r2SCAN+rVV10 gives cubic MnO(100) with a cubic MgSe2(100) overlayer a work of separation of 0.58 J/m², a shortest distance across of 2.79 Å and an interface dipole of 0.23 eV.

AK13 predicts that InS (P63/mmc) has a calculated smallest direct gap of 1.952 eV. In experiments on InS (orthorhombic, Pnnm), the smallest direct gap is 2.58 eV (single crystal, 10 K, optical absorption).

GGA-PBEsol predicts that a neutral H interstitial defect in lithium chloride (P63/mmc) (48-atom supercell) has a largest shift of a host atom of 0.226 Å.

r2SCAN+rVV10 predicts that Ba2ZnSb2 (Cmc21) has a mean on site force constant (Ba) of 65 N/m, a mean on site force constant (Zn) of 45 N/m and a mean on site force constant (Sb) of 79 N/m.

GGA-PBEsol predicts that MgDy2Co2 (Immm) (pressure: 1.5 GPa) has a volume of 18 Å³ per atom.

r²SCAN gives V2CSe (P63/mmc) a plasma frequency of 3.11 eV, a rms Fermi velocity of 2.69 ×10⁵ m/s, a resistivity times mean free path of 14.6 ×10⁻¹⁶ Ω m², a lowest plasma frequency of 2.17 eV, a highest plasma frequency of 3.49 eV and a resistivity times mean free path along best axis of 11.2 ×10⁻¹⁶ Ω m².

r2SCAN+U predicts that KYCu2O4 (P4/mmm) has a calculated least direct gap of 1.47 eV.

r²SCAN predicts that a Mg interstitial defect in WC-type vanadium nitride (remark: with a doubt in its output) has a binding energy of one added Mg atom of -9.92 eV.

r2SCAN+rVV10 shifted to the HSE06 gap predicts that K3Y3ZrSe8 (R-3m) has a refractive index at 589 nm (across c) of 2.68 and a refractive index at 589 nm (along c) of 2.37.

rVV10 predicts that bismuth tellurobromide (P21/m) has a lowest optical phonon at the zone centre (negative if imaginary) of 26.77 cm⁻¹.

r2SCAN+U predicts that CoFeAlO4 (P4122) has an electrons per atom (filled shells, Co 3d) of 7.2, a band centre from the valence band top (filled shells, Co 3d) of -2.78 eV, an electrons per atom (filled shells, Fe 3d) of 5.6, a band centre from the valence band top (filled shells, Fe 3d) of -6.31 eV, an electrons per atom (filled shells, Al 3p) of 0.6 and a band centre from the valence band top (filled shells, Al 3p) of -4.98 eV.

r²SCAN gives In_Si at the graded SiO2/Si(110) interface (0.8 x 10^14 cm^-2) (remark: includes band bending; an idealized interface; this method failed its lab check) a potential step from the dopant (rise of SiO2's bands against Si's) of 0.10 eV.